DFT results

Crystal & Symmetry & System & Method & Average volume per atom [Å³/atom] & measured \\
\hline
tetragonal RuV & P4/nmm & - & DFT (LDA) & 13 & RuV (Pm-3m): volume = 13.37 Å³/atom (diffraction) \\
Ge2Sn4Se5Te & P3m1 & -1.5% biaxial strain in the (11-20) plane & optB88-vdW & 27 & - \\
orthorhombic Be2CdO3 & Pca21 & - & DFT-r2SCAN & 9 & - \\
monoclinic C28H18N2O2 & P21/c & at 1.5 GPa & rVV10 & 9 & C28H18N2O2 (P21/c) at ambient pressure: volume = 9.75 Å³/atom (296 K, diffraction) \\
trigonal RhCaO6Br & P312 & -2.4% biaxial strain in the (0001) plane & CHGNet 0.3.0 (machine-learned potential) & 13 & - \\
monoclinic Sc3LuC3 & Cc & - & DFT-PBEsol & 14 & - \\
HfMo & Cmme & - & DFT-PBEsol & 18 & - \\
cubic rubidium niobate & - & - & r²SCAN+rVV10 & 13 & RbNbO3 (P-1): volume = 17.27 Å³/atom (diffraction) \\
orthorhombic Pt3CuO6 & Cmmm & - & DFT-r2SCAN & 11 & - \\
rock-salt cadmium(II) telluride & - & - & SCAN & 28 & CdTe (F-43m): volume = 34.01 Å³/atom (diffraction) \\
hexagonal Zn3LuN3 & P63/mmc & - & DFT-r2SCAN & 12 & - \\
rhombohedral In5Hg4Te & R-3m & - & r²SCAN+rVV10 & 27 & - \\